DFT results

PBEsol+D3 run on Al3Ga3PAs5 in Pm, monoclinic, V_Al× defect (site 3 of 3), calculated in a cell of 24 atoms finished: calculated largest Eg near the Fermi energy = 0.967 eV, calculated HOMO-LUMO energy gap ΔEHL = 0.000 eV
RPBE run on rock-salt titanium carbide in Fm-3m, cubic finished: volume = 10 Å³ per atom; vs measured: volume = 10.13 Å³/atom (diffraction)
DFT-r2SCAN run on Rh3Nb2Ca in P4/mmm, tetragonal finished: C11 = 96.5 GPa, C12 = 89.5 GPa, C13 = 99.7 GPa, C33 = 205 GPa, C44 = 37.0 GPa, C66 = 41.5 GPa
r2SCAN+rVV10 run on InGaSeS in R3m finished: formation energy = -0.7 eV/atom
r2SCAN+U run on Ni2MgO4 in Pbcm, orthorhombic finished: size of the Ni NMR quadrupolar coupling CQ = 7.02 MHz, highest nuclear quadrupole resonance frequency of nickel = 3.66 MHz
DFT (LDA) run on chromium sulfide chloride in P3m1, trigonal, freestanding sheet, 2-layer finished: cleavage energy Ecl = 0.2 J/m2
DFT-r2SCAN run on HgRu2Lu3 in P4/mmm, tetragonal finished: Ru-site Vzz = 3.72 ×10²¹ V/m², EFG asymmetry parameter η at the Ru site = 0.00, size of the Ru NMR quadrupolar coupling CQ = 41.4 MHz, highest nuclear quadrupole resonance frequency of ruthenium = 12.4 MHz
DFT-r2SCAN run on InAgPdLa in R3m, rhombohedral finished: real part of the dielectric constant at a wavelength of 633 nm = -3.8, Im(ε) at 633 nm = 8.9